Simulation summary

Formula  Space group  Case  Theory  Remark  Result  lab value
Na2O  Fm-3m  -2% uniaxial strain along [001]  GGA-PBE  doubtful  hole mass (harmonic mean over directions) 1.374 m_e  -
rock-salt BaS  Fm-3m  -1.6% biaxial strain in the (110) plane  GGA-PBEsol  -  static permittivity 14.1  unstrained BaS (Fm-3m): static permittivity = 11.3
Al3 Ce1 Ni2  P6/mmm  -  GGA-PBE  -  volume 16.3 Å³ per atom  -
RbFeO<sub>2</sub> (rubidium ferrite)  P2<sub>1</sub>2<sub>1</sub>2<sub>1</sub>  -  r2SCAN+U  -  largest atomic moment 3.67 μB; magnetisation 0.00 T; lead of parallel spins over the best other order -327 meV per magnetic atom  RbFeO2 (Pbca): ordered moment = 3.925 μB (for Fe, neutron powder diffraction)
tetragonal BiOI  P4/nmm  -  HSE  -  calculated band gap 2.28 eV  band gap = 1.73 eV
Na1 Pd1 Tl2  Fm-3m  -  r²SCAN  -  density 10.49 g/cm³; energy above competing phases 43 meV/atom; cohesive energy 2.51 eV/atom; states at Fermi level 0.34 per eV per atom  -
Hg2 Lu5 N5  I4/mmm  -  r2SCAN+rVV10  -  least plasma energy over polarisations 0.39 eV; share of sunlight that a flat surface absorbs 60 %; plasmonic quality −ε1/ε2 at 633 nm 0.00; reflectance at 633 nm 34 %; contrast of the reflectance between polarisations at 633 nm 18 points  -
SrLaCoO4  I4mm  -  r2SCAN+U  -  density 6.53 g/cm³  -